Calculated properties

Formula & Symmetry & System & Functional & Remark & Result & experiment \\
\hline
szomolnokite (FeSO4·H2O) & C2/c & - & rVV10 & - & bulk modulus 54 GPa & bulk modulus 45 GPa (high-pressure diffraction) \\
monoclinic Na$_2$RuBr$_6$ & P2$_1$/c & - & r2SCAN+rVV10 & - & energy above hull 0.0 meV/atom; cohesive energy 2.98 eV/atom; density 4.36 g/cm³ & - \\
Rh/AlN(0001) & - & - & r²SCAN & - & interface energy 2.42 J/m² & - \\
monoclinic niobium dinitride & C2/m & - & r²SCAN & - & density 5.74 g/cm³; energy above competing phases 74 meV/atom; cohesive energy 6.22 eV/atom; states at Fermi level 0.02 per eV per atom & - \\
tetragonal MgScNO & P4/mmm & uniaxial [001] strain of +2.4% & DD-RSH-CAM & - & calculated band gap 2.32 eV & - \\
film of orthorhombic NiGe(101) on cubic K$_2$O(111) & - & - & r2SCAN+rVV10 with HSE06 band edges & this method failed a lab check: a barrier's change between two metals on one substrate & electron barrier 2.56 eV; hole barrier 0.659 eV & - \\
rhombohedral barium orthovanadate & R$\bar{3}$m & - & r2SCAN+rVV10 & - & lattice constant a 5.750 Å; lattice constant c 21.286 Å & a = 5.785, c = 21.317 Å (powder X-ray diffraction) \\
trigonal manganese selenide & P$\bar{3}$m1 & (0001)-plane biaxial strain: -2% & HSE06+BSE & - & binding energy of the lowest direct exciton 0.412 eV; reflectance at 589 nm 20.40 %; refractive index at 589 nm 2.647 & unstrained MnSe (Fm-3m): refractive index 3.12 (at 589 nm) \\
hexagonal Pb(SeH)I & P6$_3$mc & - & r2SCAN+rVV10 & - & mean electron effective mass 0.49 m_e & - \\
Pt2NiAl & I4/mmm & - & r²SCAN & - & interband ε2 (3 eV) 13; interband ε2 (5 eV) 5.4 & - \\
Heusler Co$_2$ZnGe(111) surface & - & terminated by half a layer of Co, with Ge beneath and, on the other side, terminated by half a layer of Co, with Zn beneath & r²SCAN & - & mean surface energy 1.68 J/m²; mean tensile surface stress averaged over directions 3.1 N/m & - \\
chalcopyrite copper gallium telluride & I$\bar{4}$2d & - & HSE06 & - & calculated least direct gap 1.32 eV; calculated band gap with spin-orbit coupling 1.07 eV & band gap 1.24 eV (at about 300 K) \\